{"compound": "MgPtSi", "space_group": "P4/nmm", "system": "using the MgNiSi cell parameters", "method": "DFT (LDA)", "calculated energy band gap [eV]": 0.00, "lab value": "unstrained MgPtSi (phase not stated): band gap = 0 eV (a metal, no gap)"}
{"compound": "F6NaSiTl", "space_group": "P312", "method": "DFT (r2SCAN)", "m_e* in the ab plane [m0]": 0.89, "m_e* along c [m0]": 1.4}
{"compound": "AlLaMgPd2", "space_group": "I-4m2", "method": "MACE-MPA-0 (machine-learned potential)", "atomic volume [A^3/atom]": 20.8}
{"compound": "pyrochlore Lu2O7V2", "space_group": "Fd-3m", "system": "P = 4 GPa", "method": "TASK", "net spin moment [Bohr magnetons per atom]": 0.18, "lab value": "Lu2O7V2 (Fd-3m): net moment = 0.176 μB/atom (at 5 K, by magnetisation measurements, on a polycrystal)"}